Formula & Symmetry & System & Functional & Remark & Result \\
\hline
CuPdF$_4$ & No. 14 & - & r²SCAN & - & incompressibility 43 GPa \\
SrMg$_4$Sc & No. 216 & uniaxially strained by +2.4% along [110], zero transverse strain & PET-OMat-S (machine-learned potential) & without LO-TO splitting & ω$_{max}$(Γ) 298 1/cm \\
rhombohedral Al$_2$O$_3$(01$\bar{1}$2) deposited on bcc W(100) & - & - & r²SCAN+rVV10 & an idealized interface; this method failed its lab check & ion-clamped inverse interfacial capacitance C$_i$⁻¹ -1.2 m²/F; clamped-ion equivalent oxide thickness change ΔEOT -0.4 Å \\
LaMg$_2$InGa & No. 107 & - & r²SCAN & - & incompressibility 55 GPa \\
Ti$_2$Ag & No. 139 & uniaxially strained by -1.5% along [001], zero transverse strain & LAK & - & electronic DOS in a window of about ±0.2 eV centered on the Fermi energy 0.544 states/eV per atom; average Fermi velocity 3.929 10⁵ m/s \\
Be2MgHgSe4 & I-4 & - & r²SCAN & - & lowest Γ-point phonon frequency excluding acoustic modes (imaginary reported as negative) 56.67 1/cm; mean electronic dielectric constant ε$_∞$ 6.356; polarization-averaged long-wavelength refractive index 2.521; birefringence (n$_e$ − n$_o$) -0.130 \\
La$_6$PtZn$_5$ & No. 65 & - & r²SCAN & - & atomic volume 26.1 Å³/atom \\
TeO$_2$ & No. 15 & antimony substituting for tellurium (SbTe), under the most favorable growth conditions for the defect & r²SCAN+rVV10 with HSE06 band edges & - & defect formation energy at the valence band maximum (q = +1) 0.92 eV; defect formation energy at the valence band maximum (q = 0) 1.44 eV; defect formation energy at the valence band maximum (q = -1) 2.57 eV \\
Ba2LuZrHO5 & I4mm & - & an estimate of Ce³⁺'s light (r²SCAN+U ΔSCF and a learned potential's force constants) & - & estimated Stokes shift for trivalent cerium 0.46 eV; estimated FWHM of each of the two Ce³⁺ emission bands at room temperature 316 meV \\
MgCd$_3$S$_2$Se$_2$ & No. 160 & - & HSE06 & - & CBM effective mass 0.23 m0 \\
ZrTi2H4 & Fd-3m & - & r²SCAN & - & Bader volume averaged over Zr sites 17.7 Å3; Bader volume averaged over Ti sites 11.2 Å3; Bader volume averaged over H sites 6.8 Å3 \\
AlNbO$_4$ & No. 65 & ε$_{biax}$ = +2% in the (100) plane & HSE06 & - & atomic volume 10.6 Å³/atom \\
BaAg2P4 & Fddd & - & LDA & doubtful: it includes the strain energy of another functional's geometry & formation energy per atom -0.31 eV atom⁻¹ \\
ordered Mg$_3$In$_{0.75}$Al$_{0.25}$ & No. 123 & - & r²SCAN & - & principal EFG component V$_{zz}$ at the Al site -0.04 ×10²¹ V/m²; η$_Q$(Al) 0.00; Al quadrupolar coupling constant C$_Q$ (absolute value) 0.155 MHz; highest-frequency Al NQR line 0.047 MHz \\
SrY$_3$ & No. 187 & - & r²SCAN & - & principal EFG component V$_{zz}$ at the Sr site -8.51 ×10²¹ V/m²; Sr quadrupolar coupling constant C$_Q$ (absolute value) 62.8 MHz; highest-frequency Sr NQR line 10.5 MHz \\
beta-ZrMo$_2$O$_8$ & - & - & r²SCAN & - & net spin moment 0.00 Bohr magnetons per atom \\
CaZr(BO$_3$)$_2$ & No. 148 & - & r²SCAN & - & incompressibility 123 GPa \\
Na(110)/tetragonal zirconia-type ZrO$_2$(001) & - & - & r²SCAN+rVV10 & - & metal–substrate distance 1.61 Å \\
LaZn$_5$(10$\bar{1}$0) contact on CaTiO$_3$(010) & - & - & r²SCAN+rVV10 with HSE06 band edges & this method failed a lab check: a barrier's change between two metals on one substrate & φ$_{Bn}$ 0.192 eV; φ$_{Bp}$ 3.73 eV \\
Na3BN2 & P21/c & - & HSE06 & - & calculated E$_{gap}$ 2.93 eV \\
LiYbSn & No. 187 & using the LiYbPb cell parameters & SCAN & - & electronic DOS in a window of about ±0.2 eV centered on the Fermi energy 0.426 states/eV per atom \\
LaSF(001) deposited on BaSnO$_3$(100) & - & - & r²SCAN+rVV10 & - & interfacial work of separation 1.30 J m⁻²; shortest distance across the interface 2.46 Å; interfacial dipole shift 0.81 eV \\
Hf$_2$Co$_7$ & No. 69 & - & r²SCAN & - & Fermi-level DOS including spin-orbit effects 0.92 per eV per atom; cohesive energy per atom with spin-orbit coupling (SOC) 5.14 eV atom⁻¹ \\
Y$_4$SbTe$_3$ & No. 221 & - & r²SCAN+rVV10 & - & CIE L* 52; a* coordinate in CIELAB color space -1; CIE 1976 b* coordinate -8; chroma in the CIE L*a*b* colour space 8 \\